First-principles data

TaZn₅ in Cmmm; r2SCAN; 450 nm reflectance 47 %; 550 nm reflectance 49 %; 633 nm reflectance 50 %; 650 nm reflectance 50 %
SnSb₂Te₄ in R3̄m, -1.5% uniaxial strain along [1-100]; LDA; volume per atom 30.7 A^3/atom; vs experimental value: unstrained SnSb2Te4 (R-3m): volume = 31.94 Å³/atom (diffraction)
MgIn2SnAs4 in I-42m; r²SCAN+rVV10; crystal density 5.03 g/cm^3; E_compound − E_competing phases 0 meV per atom; atomisation energy per atom 3.23 eV atom⁻¹
Sr₆Au₃P in P2₁/c; r2SCAN; resistivity–mean free path product along the worst axis 94.5 ×10⁻¹⁶ Ω m²
Dy3TaO7 in C2221, at 300 K; r2SCAN; cutoff frequency for 50% of the phonon heat transport 50 cm-1; cutoff frequency for 90% of the phonon heat transport 179 cm-1
Pd₆AuIn in C2/m; r2SCAN; Vzz(In) 0.62 ×10²¹ V/m²; In quadrupolar coupling constant CQ (absolute value) 11.5 MHz; highest NQR transition frequency for In 1.92 MHz
V₅S₉ in Pnma; HSE06; computed VBM–CBM gap 0.00 eV
Zr₄O₅N₂ in P1; r2SCAN; number of electrons in occupied 4d states per Zr atom 1.8; occupied Zr 4d band center relative to the valence band maximum -3.84 eV; number of electrons in occupied 2p states per O atom 4.9; occupied O 2p band center relative to the valence band maximum -3.73 eV; number of electrons in occupied 2p states per N atom 4.2; occupied N 2p band center relative to the valence band maximum -1.85 eV
NaAlW2O8 in C2/c; r2SCAN; elastic constant C44 29.2 GPa; elastic constant C55 24.7 GPa; elastic constant C66 32.0 GPa; elastic constant C15 -0.5 GPa; elastic constant C25 -16.3 GPa; elastic constant C35 -8.0 GPa
CaScAs in I4/mmm; r2SCAN; Drude plasma energy ħΩ_p 2.55 eV; r.m.s. Fermi speed 3.57 ×10⁵ m/s; λ × ρ0 29.6 ×10⁻¹⁶ Ω m²; minimum unscreened plasma frequency 1.11 eV; Drude plasma energy (maximum over directions) 3.02 eV; resistivity–mean free path product along the best axis 21.5 ×10⁻¹⁶ Ω m²
h-BN; QSGW; computed minimum direct band gap 7.424 eV; vs experimental value: BN (hexagonal (layered), P63/mmc): smallest direct gap = 6.42 eV (film, 300 K, photocurrent excitation spectroscopy)
Y₃TaO₇ in C222₁; r2SCAN; conduction-band Fröhlich electron–phonon coupling constant 3.32; electron-polaron binding energy Eb 253 meV; Fröhlich α (holes) 3.86; polaron binding energy for holes 297 meV; m* (hole polaron) 5.2 mₑ; mean energy of the longitudinal polar phonons 73 meV
ScGa₂Al₂N₅ in R3m, +0.5% biaxial strain in the (0001) plane; r2SCAN (remark: without LO-TO splitting); highest optical phonon frequency at Γ 802 cm-1
K3Nb14Bi4 in P4/mmm, no spin; r²SCAN+rVV10; computed VBM–CBM gap 0.00 eV
SrCrHO₂ in P4/mmm; r²SCAN shifted to the HSE06 gap; n(0) 2.21; optical dielectric constant 4.88; optical constant n at 589 nm 2.32; optical birefringence (λ → ∞) 0.215; double refraction for 589 nm light 0.337; photon energy hν at the 1 per micron onset of direct absorption 3.33 eV
CsCaZrF₇ in Cmcm; r2SCAN; Bader partial charge averaged over Cs sites 0.94 e; Bader partial charge averaged over Ca sites 1.71 e; Bader partial charge averaged over Zr sites 2.89 e; Bader partial charge averaged over F sites -0.79 e